[DFT (PBEsol)] Cd6 S5 Se1 in P3m1 (remark: doubtful): static relative permittivity = 10.1
[DFT (r2SCAN)] Y2Pt2O7 in Fd-3m: static relative permittivity = 14.2
[DFT (PBEsol)] orthorhombic MgSnN2 (remark: doubtful): static relative permittivity = 10.4
[PBE+D3] cubic SrF2 in Fm-3m: static relative permittivity = 7.4 [experiment: static permittivity 6.6]
[r2SCAN and r2SCAN+rVV10] F2 O6 P2 Zr1 in P-3m1: static relative permittivity = 7.2
[DFT (PBEsol)] Al2 As2 Ga1 Sb1 in I-4m2 (remark: doubtful): static relative permittivity = 14.3
[DFT (PBEsol)] ScSnIO6 in P312, +1.2% biaxial strain in the (0001) plane (remark: doubtful): static relative permittivity = 36.9
[PBE0] CaCuP2O7 in P21/c: static relative permittivity = 7.8 [experiment: static permittivity 9.8 (monoclinic, ceramic, LCR meter)]
[DFT (r2SCAN)] InAl11O17 in P63/mmc, +1% biaxial strain in the (10-10) plane: static relative permittivity = 16.1
[r2SCAN+U, with HSE06's ε∞] Cu1 Gd3 O6 in Amm2: static relative permittivity = 14.6
[revPBE] hexagonal ZnS: static relative permittivity = 9.4 [experiment: ZnS (F-43m): static permittivity 8.9 (300 K, oscillator fit to infrared reflectivity)]
[DFT (r2SCAN)] Ca2 O8 Sr1 V2 in R-3: static relative permittivity = 16.0
[DFT (r2SCAN)] Heusler Fe2VAl: static relative permittivity = 72.1
[DFT (r2SCAN)] As2 O6 Pb1 in P-31m: static relative permittivity = 18.5
[hybrid DFT (HSE06)] O9 Pr3 Re2 in P-1: static relative permittivity = 24.4
[HSEsol] Cs2 O12 Te1 W3 in P63: static relative permittivity = 21.5